PET-OMAD-S (machine-learned potential) predicts that tetragonal Ir₃Pb₂Al (#123) has a formation energy of 0.10 eV per atom. In experiments on Nb2O5 (Pbam), the band gap is 3.35 eV (powder, diffuse reflectance). In experiments on Nb2O5 (orthorhombic, Pbam), the band gap is 3.5 eV. In experiments on Nb2O5 (phase not stated), the density is 4.55 g/cm³. r²SCANh gives N-Nb₂O₅ a calculated least direct gap of 3.41 eV, a calculated band gap with spin-orbit coupling of 2.96 eV, a density of 4.50 g/cm³ and an energy above competing phases of -76 meV/atom. PBEsol predicts that monoclinic Ag₂Sb₂MnTe₆ (#12) has a longitudinal speed of sound in a polycrystal of 3.178 km/s, a transverse speed of sound in a polycrystal of 1.641 km/s and an elastic Debye temperature of 181.8 K. r²SCAN+rVV10 predicts that BaGaAs (C2/m) has an interband ε2 (0.5 eV) of 1.2, an interband ε2 (0.75 eV) of 3.4, an interband ε2 (1 eV) of 7.7, an interband ε2 (1.25 eV) of 9.7, an interband ε2 (1.5 eV) of 9.6 and an interband ε2 (2 eV) of 7.3. r²SCAN gives Y2IrAgC (P4/mmm) a colour CIELAB (L*) of 70, a colour CIELAB (a*) of 1, a colour CIELAB (b*) of -3 and a colour CIELAB (C*) of 4. r²SCAN gives rhombohedral U₄C₂N (#166) a states at the Fermi level per eV per atom of its element (U 6d) of 0.19, a states at the Fermi level per eV per atom of its element (U 5f) of 1.70, a states at the Fermi level per eV per atom of its element (C 2p) of 0.028 and a states at the Fermi level per eV per atom of its element (N 2p) of 0.028. r²SCAN+U gives tetragonal GaCrRuO₆ (#102) an electrons per atom (filled shells, Ru 4d) of 5.5, a band centre from the valence band top (filled shells, Ru 4d) of -4.41 eV, an electrons per atom (filled shells, O 2p) of 4.8 and a band centre from the valence band top (filled shells, O 2p) of -3.48 eV. r²SCAN+rVV10 with HSE06 band edges gives cubic NaCl(100)/cubic KZnF₃(100) a valence offset (film less substrate) of 0.613 eV and a conduction offset (film less substrate) of 0.921 eV.